Calculated properties

1. CuPtWO6 (space group Pc): r2SCAN+U cell volume per atom 10.9 Å3/atom
2. Ba2PmSbO6 (space group Fm-3m): r²SCAN electron DOS effective mass 0.40 m_0, Nc at 300 K 6.3e+18 cm^-3, CB1–CB2 separation 0.25 eV, hole effective mass mh* 2.4 m_0, density-of-states mass md* for holes 7.8 m_0, effective density of states for holes at T = 300 K 5.5e+20 cm^-3
3. ilmenite nickel titanate (space group R-3), under uniaxial strain of -1.5% in the [0001] direction: SevenNet-l3i5 (machine-learned potential) (remark: not the ground state) cell volume per atom 10.3 Å3/atom [measured: unstrained NiTiO3 (R-3): volume = 10.08 Å³/atom (diffraction)]
4. Ca3SnSi2O9 (space group P21/c): r²SCAN E above hull 0.0 meV per atom, cohesive energy per atom 5.99 eV/atom, density 3.79 g cm⁻³, ΔHf (incl. SOC) -3.028 eV/atom
5. CdSn4Te5 (space group I4), (110) surface, 7.0 Å film: HSE06 calculated VBM–CBM gap 0.95 eV
6. Al2S3 (space group I41/amd), electrons: HSE06+SOC Seebeck coefficient α for a doping density of 1e+18/cm³ at 600 K -520 μV K⁻¹, Seebeck coefficient α for a doping density of 1e+19/cm³ at 600 K -328 μV K⁻¹, Seebeck coefficient α for a doping density of 1e+20/cm³ at 600 K -164 μV K⁻¹, Seebeck coefficient α for a doping density of 1e+21/cm³ at 600 K -48 μV K⁻¹
7. Li2Fe2Ru2O9 (space group Pbcn): r²SCAN maximum atomic magnetic moment μ_max 3.66 Bohr magnetons, μ_0M_s 0.00 T, magnetic energy difference ΔE = E_other − EFM (lowest-energy other order) -339 meV per magnetic atom
8. MgTiNi (space group P4/nmm): r²SCAN formation energy from the elements -0.23 eV/atom